Simulation summary

[r2SCAN+rVV10] tetradymite (Bi2Te2S) [R-3m]: calculated lowest direct bandgap = 0.60 eV, calculated electronic band gap E_g with SOC included = 0.19 eV [experiment: band gap = 0.22 eV (polycrystal, from the Seebeck coefficient against temperature)]
[HSE] Li4IBrCl2 [Pmn21]: calculated lowest direct bandgap = 5.95 eV, calculated electronic band gap E_g with SOC included = 5.73 eV, calculated E_g^dir (with SOC) = 5.73 eV
[HSE] Fe2SnCl6 [C2/m]: calculated lowest direct bandgap = 3.32 eV, calculated electronic band gap E_g with SOC included = 3.26 eV
[HSE] Li2FeF5 [C2/c]: calculated lowest direct bandgap = 4.98 eV